Calculated properties

At the SOGGA level, CsMoSeO6 (P312) shows a formation energy from the elements of -1.48 eV per atom.
According to r2SCAN, K2OsF6 (P-3m1, no. 164) has a magnetization M of 0.00 Bohr magnetons per atom.
At the r2SCAN level, the interface between Pt and 6H-SiC(0001) shows an interfacial energy σ of -0.73 J/m2.
According to r2SCAN+U, CsVOF3 (Pbam, no. 55) has a maximum spin moment within an atomic sphere of 0.73 μ_B and an altermagnetic stabilisation energy, min E_other − min EAM of -7.4 meV per magnetic atom.
According to PET-OMat-S (machine-learned potential), FeSe2 (C2/m) has a cell volume per atom of 17.2 A^3/atom. In experiments on FeSe2 (Pnnm), the volume is 16.51 Å³/atom (148 K, diffraction).
At the r2SCAN level, Hf6ZnAs2 (P-62m) shows a bare intraband plasma frequency ħω_p of 2.94 eV, an unscreened plasma energy (minimum over polarisation directions) of 1.95 eV, a lowest plasmon frequency of 18.53 eV, a solar absorptance of an opaque sample of 47 %, a fraction of daylight transmitted by a 10-nm-thick film of 21 % and a spectral width of the indefinite-permittivity range of 0.00 eV.
At the r2SCAN+D4 level, NOIF4 (I4cm, no. 108) (under an applied pressure of 3 GPa) shows a cell volume per atom of 14.3 A^3/atom.
According to r2SCAN, CdIn32Sn8S31 (P1, no. 1) has a magnetization M of 0.00 Bohr magnetons per atom.
At the r2SCAN level, ScMgCd14 (P4/mmm, no. 123) shows a cell volume per atom of 21.4 A^3/atom.
At the r2SCAN level, Sr2LaCu3O6 (P4/mmm, no. 123) shows a cell volume per atom of 14.3 A^3/atom.
According to PBEsol, YMnFeSi2 (C2, no. 5) has a crystallographic density Dx of 5.725 g/cc, a mean NN distance of 2.420 Å, an a of 5.473 Å, a cell parameter along the b axis of 16.31 Å, a lattice parameter c of 5.683 Å and a cell angle beta (conventional cell) of 118.7 degrees.
At the PBEsol level, TiMo2Ru3 (P4/mmm, no. 123) (at the lattice parameters of TiTa2Ru3) shows a lowest optical-branch frequency at the BZ center (negative for an imaginary mode) of -85.78 cm-1.